Calculated properties

r²SCAN+rVV10 gives tetragonal CsAuI3 perovskite (I4/mmm, no. 139) an enthalpy of formation of -0.8 eV per atom.
r2SCAN gives MgPd4Sb (C2/m, no. 12) a 450 nm reflectance of 48 %, a 550 nm reflectance of 53 %, a 633 nm reflectance of 58 % and a 650 nm reflectance of 59 %.
r²SCAN+rVV10 predicts that X1-La2SiO5 (010) with a tetragonal InGaSb2 (100) [zincblende (110)] overlayer has an ideal work of separation of 0.76 J/m2, a shortest nearest-neighbor distance across the interface of 2.18 Å and an interface dipole Δ of 1.39 eV.
Measurements on SrCl2 (Fm-3m) find a volume of 28.30 Å³/atom (diffraction). optB88-vdW gives fluorite-type SrCl2 (Fm-3m, no. 225) an average volume per atom of 28 Å3/atom.
r²SCAN+rVV10 predicts that rhombohedral Ga2O3 (01-12) with a β-Ta2N (10-10) overlayer has a shortest nearest-neighbor distance across the interface of 2.03 Å and an interface dipole Δ of 0.208 eV.
TASK predicts that ZnAl2GeN4 (I-42m, no. 121) has a calculated band gap of 4.1 eV.
GFN1-xTB (tight binding) predicts that In5GaP5As (P3m1) has an average volume per atom of 26 Å3/atom.
the study of a defect (r²SCAN, against HSE06's band edges) predicts that the point defect H_i in Ag2CdSnTe4 (I-42m, no. 121) has a ΔHf of the defect at EF = E_VBM + Eg/2 in its most favorable growth limit of 1.44 eV.
r2SCAN gives BaSrCuGe2Si (Fmmm, no. 69) a CIELAB lightness L* of 72, a CIELAB a* of -3, a b* coordinate in CIELAB colour space of 4 and a chroma in the CIE L*a*b* colour space of 5.
r2SCAN gives Zr2HgIn3 (Cmmm, no. 65) a mass per unit volume of 9.20 g/cm3, a formation energy with respect to competing phases of -16 meV per atom, a cohesive energy of the solid of 3.55 eV per atom and a density of states at the Fermi level of 0.42 per eV per atom.
r2SCAN predicts that Mg2ZnSb2 (P3m1, no. 156) has an enthalpy of formation of -0.3 eV per atom.
r²SCAN+rVV10 gives IrVSe4 (Cm, no. 8) a plasma frequency of 0.31 eV, a root mean square (RMS) electron velocity on the Fermi surface of 1.38 ×10⁵ m/s, a resistivity–mean free path product (ρλ) of 753 ×10⁻¹⁶ Ω m², a lowest Drude plasma frequency of 0.23 eV, a largest principal plasma frequency of 0.36 eV and a resistivity–mean free path product along the best axis of 618 ×10⁻¹⁶ Ω m².
r²SCAN, harmonic gives YCu4Au8 (I4/mmm) a r2SCAN-calculated lowest optical vibrational frequency at Γ (minus sign for imaginary modes) of 41 cm^-1, a highest Γ-point phonon frequency without LO-TO splitting (r2SCAN) of 224 cm^-1, a lowest wavenumber of the cell-doubling phonons calculated with r2SCAN (negative if imaginary) of 24 cm^-1, a largest imaginary phonon frequency (r2SCAN, given as negative, 0 if none) of 0 cm^-1, a maximum phonon frequency (r2SCAN) of 235 cm^-1 and an average phonon frequency ⟨ω⟩ calculated with r2SCAN of 109 cm^-1.
MS2 predicts that W5B21 (P6_3/m, no. 176) (remark: in the model cell's axes, which needn't be the real crystal's) has a single-crystal elastic constant C11 of 657 GPa, a single-crystal elastic constant C12 of 111 GPa, a single-crystal elastic constant C13 of 150 GPa, a single-crystal elastic constant C33 of 555 GPa, a single-crystal elastic constant C44 of 278 GPa and a single-crystal elastic constant C66 of 273 GPa.
r2SCAN predicts that LaInGe (P3m1, no. 156) has an average Bader volume of La of 24.9 Å3, an average Bader volume of In of 28.3 Å3 and an average Bader volume of Ge of 28.6 Å3.
r2SCAN gives Ti3MoRh (Cmcm) (remark: the magnetic order is undecided) a largest atomic magnetic moment of 0.36 Bohr magnetons, a μ0M of 0.00 T, an absolute spin polarisation at the Fermi level of 0.00 % and an energy change from FM to the most stable non-FM ordering of -4 meV per magnetic atom.
HSE06 + spin-orbit coupling gives conduction-band electrons in BaCuTeF (P4/nmm, no. 129) a maximum PF/τ at 300 K of 3.3 ×10¹⁰ W/(m K² s), a maximum PF/τ at 600 K of 8.6 ×10¹⁰ W/(m K² s) and a maximum PF/τ at 900 K of 14 ×10¹⁰ W/(m K² s).
r²SCAN+rVV10 gives trigonal Te (10-10) with an orthorhombic CaSO4 (100) overlayer an ideal work of separation of 0.27 J/m2, a shortest nearest-neighbor distance across the interface of 3.40 Å and an interface dipole Δ of 0.43 eV.
r2SCAN gives Sc2HfP3 (C2/m, no. 12) an unscreened Drude plasma energy of 4.70 eV, a lowest unscreened intraband plasma energy over electric-field directions of 4.63 eV, an energy of the lowest-lying plasmon of 18.46 eV, a solar-weighted absorptance of an optically thick sample of 56 %, a T_lum (film thickness 10 nm) of 39 % and a bandwidth of hyperbolic dispersion of 0.00 eV.
r2SCAN gives LaAuZn (P-6m2, no. 187) a Zn NQCC (absolute value) of 27.4 MHz and a position of the highest-frequency peak in the zinc NQR spectrum of 8.22 MHz.
r2SCAN predicts that hexagonal LaPO4 has a maximum phonon frequency of 1140 cm^-1, a zone-center wavenumber νLO of the highest longitudinal mode of 1139 cm^-1, a phonon band centre of 455 cm^-1, a TD derived from the average phonon frequency of 872 K, a width of the widest forbidden frequency range between phonon bands of 319 cm^-1 and a phonon zero-point energy EZP of 84.5 meV per atom.
r2SCAN gives Y2Ru3Al (P6_3/mmc, no. 194) (remark: metallic, and in good metals electrons carry most of the heat) a bulk/shear modulus ratio of 3.24, a longitudinal wave speed cL of 5.06 km s⁻¹, a transverse acoustic velocity of 2.37 km s⁻¹, an average sound velocity of 2.66 km s⁻¹, a T_Debye of 302 K and a κL,min of 0.79 W/mK.
r2SCAN predicts that LaMnIrGe2 (I-4m2, no. 119) has a lanthanum 5d density of states at the Fermi energy per eV per lanthanum atom of 0.48, a lanthanum 4f density of states at the Fermi energy per eV per lanthanum atom of 0.070, a manganese 3d density of states at the Fermi energy per eV per manganese atom of 0.39, an iridium 5d density of states at the Fermi energy per eV per iridium atom of 0.49, a germanium 4s density of states at the Fermi energy per eV per germanium atom of 0.020 and a germanium 4p density of states at the Fermi energy per eV per germanium atom of 0.20.
r²SCAN+U predicts that the (11-20) surface of paraelectric hexagonal YMnO3 (YMnO3 termination above YMnO3) has a μ_loc (topmost Mn atoms) of 3.15 Bohr magnetons.
r2SCAN predicts that CrMn2SbN (P4/mmm, no. 123) has an EFG tensor eigenvalue Vzz for N of -0.30 ×10²¹ V/m², an asymmetry parameter η of the N EFG tensor of 0.00, a N NQCC (absolute value) of 0.146 MHz and a position of the highest-frequency peak in the nitrogen NQR spectrum of 0.110 MHz.
PBEsol predicts that the point defect Ge_Si in Co2AlSi2 (P-3m1, no. 164) (sublattice concentration 1/18) has a substitution energy E_sub of 0.7 eV.
r2SCAN gives the (0001) surface of Hf3Pt2CuInSn2 (P3m1) an E_surf of 1.5 J/m2.
HSE06 gives a neutral P vacancy (site 3 of 3) in Ga4P3Sb (P3m1) (32-atom cell, from the pure elements) (remark: doubtful: it includes the strain energy of another functional's geometry) a ΔEf of 3.5 eV.
r2SCAN predicts that Mn2Al15C8 (P2/c, no. 13) has a mass per unit volume of 3.24 g/cm3, a formation energy with respect to competing phases of 76 meV per atom, a cohesive energy of the solid of 5.00 eV per atom and a density of states at the Fermi level of 0.10 per eV per atom.
Measurements on CdMoTeO6 (P-421m) find a = 5.284, c = 9.059 Å (diffraction). PBE predicts that CdMoTeO6 (P-42_1m, no. 113) has a lattice constant a of 5.342 Å and a cell length c of 9.467 Å.
r2SCAN predicts that Y3RuGe2 (Pnma, no. 62) has an yttrium 4d density of states at the Fermi energy per eV per yttrium atom of 0.52, a ruthenium 4d density of states at the Fermi energy per eV per ruthenium atom of 0.84, a germanium 4s density of states at the Fermi energy per eV per germanium atom of 0.011 and a germanium 4p density of states at the Fermi energy per eV per germanium atom of 0.41.
r2SCAN gives HfVGe (P4/nmm, no. 129) an absolute value of the spin moment μS at the V site (SOC included) of 0.80 Bohr magnetons.